First-principles data

formula & symmetry & method & result \\
\hline
SrMgSF$_{2}$ & P4mm & DFT (r2SCAN) & wavenumber of the lowest-lying optical phonon at the Brillouin zone centre (negative if imaginary) 138.0 cm-1; Tr(κ$_{L}$)/3 at room temperature 7.929 W m⁻¹ K⁻¹; κ$_{L}$ (⊥ c, 300 K) 8.538 W m⁻¹ K⁻¹; lattice thermal conductivity κ$_{L}$ along c at room temperature 6.711 W m⁻¹ K⁻¹; Tr(κ$_{L}$)/3 at room temperature with zero isotopic mass variance 7.979 W m⁻¹ K⁻¹ \\
CsTiBr$_{3}$ & C2/m & r2SCAN+U+rVV10 & vibrational contribution to the free energy at 50 K 18 meV per atom; vibrational contribution to the free energy at 100 K 10 meV per atom; vibrational contribution to the free energy at 200 K -21 meV per atom; vibrational contribution to the free energy at 298 K -64 meV per atom; vibrational contribution to the free energy at 600 K -239 meV per atom; vibrational contribution to the free energy at 1000 K -531 meV per atom \\
LiMg$_{6}$ScO$_{8}$ & P4/mmm & a hybrid's calculation of manganese's light (HSE06 ΔSCF on r2SCAN+U's structure, scaled to measurement) & luminescence energy of divalent manganese 1.629 eV \\
LiY$_{2}$AlB$_{8}$(100) surface & Amm2 & DFT (PBEsol) & surface formation energy 2.31 J/m² \\